Simulation summary

B2 ScIr; AM05; length of lattice vector a: 3.185 Å; vs measured: a = 3.205 Å (CsCl type)
TiSnF6 (space group Fm-3m); HSE06 hybrid DFT; calculated E_g^dir: 3.92 eV
Ag3Ga2Sn (space group Cmcm), 119Sn Mössbauer spectrum; r2SCAN meta-GGA; Sn isomer shift δ (vs. CaSnO₃ or SnO₂): 2.46 mm/s; electric quadrupole splitting at the tin nucleus: 0.70 mm/s; EFG tensor eigenvalue V_zz for Sn: -8.20 ×10²¹ V/m²; Sn quadrupolar asymmetry parameter η_Q: 0.45
strontium disilicide (space group No. 212); r2SCAN meta-GGA; B/G: 1.81; compressional wave velocity: 5.68 km s⁻¹; transverse elastic wave velocity v_t: 3.20 km s⁻¹; average acoustic velocity: 3.56 km s⁻¹; characteristic Debye temperature Θ: 371 K; amorphous limit of the lattice thermal conductivity: 0.82 W/(m·K); vs measured: mean speed of sound 3.62 km/s (polycrystal, average speed of the Debye model), Debye temperature 380 K (polycrystal, from elastic constants, quoted from Hashimoto et al.)